{"formula": "CeS3", "sg": "#11", "xc": "r2SCAN+rVV10", "cell volume per atom [Å^3/atom]": 24.3}
{"formula": "Sc3Hf2ZrN6", "sg": "C2/m", "xc": "r²SCAN", "cell volume per atom [Å^3/atom]": 11.5}
{"formula": "potassium niobium oxide", "sg": "#99", "xc": "r²SCAN", "cell volume per atom [Å^3/atom]": 13.0, "expt.": "volume = 12.98 Å³/atom (diffraction)"}
{"formula": "WTeSe", "sg": "#187", "xc": "r2SCAN+rVV10", "cell volume per atom [Å^3/atom]": 23.1}
{"formula": "ordered Ni2Si0.5Ge0.5", "sg": "#31", "xc": "r²SCAN", "cell volume per atom [Å^3/atom]": 11.1}
{"formula": "CoAsP", "sg": "Pmn21", "xc": "r²SCAN", "cell volume per atom [Å^3/atom]": 14.1}
{"formula": "face-centered cubic strontium", "xc": "r²SCAN", "cell volume per atom [Å^3/atom]": 56.7, "expt.": "volume = 56.32 Å³/atom (diffraction)"}
{"formula": "In4NAs3", "sg": "#156", "case": "pressure: 1.5 GPa", "xc": "TM", "cell volume per atom [Å^3/atom]": 24.1}
{"formula": "C7H6NNaO3S2", "sg": "P212121", "xc": "r2SCAN+rVV10", "cell volume per atom [Å^3/atom]": 11.2}
{"formula": "C14 ZrFe2", "sg": "#194", "xc": "r²SCAN", "cell volume per atom [Å^3/atom]": 15.0, "expt.": "ZrFe2 (Fd-3m): volume = 14.83 Å³/atom (diffraction)"}
{"formula": "Ag6CrCl12", "sg": "#148", "xc": "r2SCAN+rVV10", "cell volume per atom [Å^3/atom]": 22.4}
{"formula": "Y2FePt4Ge3", "sg": "#115", "xc": "r²SCAN", "cell volume per atom [Å^3/atom]": 18.1}
{"formula": "Li2Co(PO4)F", "sg": "#62", "xc": "r2SCAN+U", "cell volume per atom [Å^3/atom]": 10.0, "expt.": "volume = 10.08 Å³/atom (293 K, diffraction)"}
{"formula": "Gd3TaO7", "sg": "P-1", "xc": "r²SCAN", "cell volume per atom [Å^3/atom]": 13.8}
{"formula": "Pb2NiPaS5", "sg": "#36", "xc": "r²SCAN", "cell volume per atom [Å^3/atom]": 23.7}
{"formula": "TaPd3Pt4", "sg": "#139", "xc": "r²SCAN", "cell volume per atom [Å^3/atom]": 15.3}